Calculated properties

ScAlN2 (P-4m2), -2% biaxial strain in the (001) plane / DFT (PBEsol) / volume: 12.1 Å³/atom
C5H9NO3S (P1, no. 1) / HSE06+D3 / volume: 9.3 Å³/atom; vs measured: volume 9.70 Å³/atom (298 K, diffraction)
AlB2-type chromium diboride (P6/mmm, no. 191), +2.25% biaxial strain parallel to (11-20) / DFT (PBEsol) / volume: 7.6 Å³/atom; vs measured: unstrained CrB2 (P6/mmm): volume 7.82 Å³/atom (diffraction)
MnIn3Mg2S8 (R-3m, no. 166), at 1.5 GPa / DFT (r2SCAN) / volume: 21.3 Å³/atom
ordered Ta0.875Nb0.125 (Pmmm, no. 47) / DFT (PBEsol) / volume: 17.7 Å³/atom
Zn8Ag3Sc (P3m1, no. 156) / DFT (PBEsol) / volume: 15.1 Å³/atom
montroydite (HgO) (Pnma) / DFT (LDA) (remark: doubtful: it relaxed to a cell whose proportions differ from the given one's by over 8%) / volume: 14.3 Å³/atom; vs measured: volume 16.07 Å³/atom (diffraction)
AgCu4Hf (F-43m, no. 216) / DFT (r2SCAN) / volume: 13.7 Å³/atom